Calculated properties

BiDyBa<sub>2</sub>O<sub>6</sub> (space group No. 225) by DFT (r2SCAN) → volume 15.9 Å³ per atom; vs expt.: volume = 15.81 Å³/atom (diffraction)
DyPN<sub>2</sub> (space group No. 59) by DFT (r2SCAN) (remark: 4f levels left out) → energy above hull 259 meV/atom, density 5.95 g/cm³
Ba<sub>2</sub>TeO<sub>5</sub> (space group No. 5) by DFT (r2SCAN) → refractive indices for light polarised (along b) 1.684, refractive indices for light polarised (at θ = 24° from z and φ = 0° from x) 1.738, refractive indices for light polarised (at θ = 66° from z and φ = 180° from x) 1.755
K2MnBr4 (space group P21/m) by r2SCAN+U+rVV10 → electrons per atom (filled shells, K 3p) 6.0, band centre from the valence band top (filled shells, K 3p) -12.27 eV, electrons per atom (filled shells, Mn 3d) 5.2, band centre from the valence band top (filled shells, Mn 3d) -2.82 eV, electrons per atom (filled shells, Br 4p) 5.7, band centre from the valence band top (filled shells, Br 4p) -1.48 eV
PdBaO<sub>2</sub> (space group No. 63), calculated at 300 K by DFT (r2SCAN) → frequency below which heat is carried in 100 nm grains (50%) 88 cm-1, frequency below which heat is carried in 100 nm grains (90%) 227 cm-1
Rb3Cu2HgF9 (space group P-3m1) by DFT (r2SCAN) → site moments (Cu) 0.76 μB
Ti5Co (space group P4/mmm) by DFT (r2SCAN) → lattice constant a 2.973 Å, lattice constant c 10.79 Å, density 5.194 g/cm³, mean distance to the nearest neighbour 2.718 Å
ZrSrF<sub>6</sub> (space group No. 67), native F interstitial (F<sub>i</sub>) by r2SCAN with HSE06 band edges → zero phonon line (electron capture at charge 0) 5.78 eV, relaxation energy (electron capture at charge 0) 2.16 eV, mean phonon energy (electron capture at charge 0) 42 meV, lower bound on the Huang Rhys factor (electron capture at charge 0) 52.1, classical barrier to nonradiative capture (electron capture at charge 0) 1.51 eV, emission peak if radiative (electron capture at charge 0) 3.61 eV
W<sub>2</sub>NiS<sub>4</sub>F<sub>2</sub> (space group No. 164) by DFT (r2SCAN) → largest atomic moment 1.72 μB, magnetisation 0.00 T, lead of parallel spins over the best other order -2 meV per magnetic atom
monoclinic Ga<sub>2</sub>O<sub>3</sub> (100) with a MgSe (100) overlayer by r2SCAN+rVV10 → work of separation 0.422 J/m², shortest distance across 2.20 Å, interface dipole 0.0583 eV
ScYOSe<sub>2</sub> (space group No. 129) by DFT (r2SCAN) → formation energy -2.62 eV per atom
AlPdRh (space group No. 107) by DFT (r2SCAN) → nearest neighbours (Rh–Al) 2.50 Å, nearest neighbours (Pd–Al) 2.59 Å